Compound & Symmetry & Case & Theory & Theoretical E$_{gap}$ [eV] & observed \\
\hline
NaIO$_{3}$ & No. 62 & - & DD-r2SCANH with spin-orbit coupling & 6.6 & - \\
RbCuZrS$_{3}$ & No. 63 & - & DD-r2SCANH with spin-orbit coupling & 1.7 & band gap 1.44 eV (diffuse reflectance) \\
ZnAlF5 & Immm & - & r2SCAN & 6.2 & - \\
CdZr(BO$_{3}$)$_{2}$ & No. 148 & - & HSE06 & 5.8 & - \\
PdCuSn$_{2}$ & No. 164 & - & PBE & 0.0 & - \\
ordered Na$_{2}$S$_{0.5}$Se$_{0.5}$ & No. 123 & -1% biaxial strain in the (001) plane & PBE0@PBE & 3.9 & - \\
K$_{11}$Na$_{10}$Cl$_{21}$ & No. 44 & - & HSE06 & 6.3 & - \\
LuSBr & Pmmn & - & HSE06 & 3.9 & - \\
CrSeI & No. 59 & - & r2SCAN+rVV10 & 0.4 & - \\
Zr$_{2}$Cu$_{3}$Be & No. 194 & - & r2SCAN & 0.0 & - \\
zinc-blende AlAs & - & +0.5% uniaxial strain along [001] & r2SCAN & 1.8 & unstrained AlAs (zincblende, F-43m): band gap 2.15 eV (300 K, indirect) \\
AlBN2 & P-4m2 & +1% biaxial strain in the (110) plane & HSE06@PBE & 4.4 & - \\
delafossite CuInO$_{2}$ & - & - & LDA & 0.6 & - \\
(11$\bar{2}$0) ordered In$_{0.5}$Al$_{0.5}$N surface & No. 156 & 6.7 Å film & PBEsol+D3 & 1.2 & In0.5Al0.5N (alloy, wurtzite, P63mc): optical gap 2.56 eV (film, sputtered on sapphire, degenerate n-type 10^20-10^21 cm-3, Burstein-Moss shifted) \\
Mg$_{2}$FeRuO$_{6}$ & No. 146 & - & r2SCAN+U & 1.2 & - \\
C15 ScAl$_{2}$ & No. 227 & - & r2SCAN & 0.0 & band gap 0 eV (C15 (Cu2Mg type), a metal, no gap) \\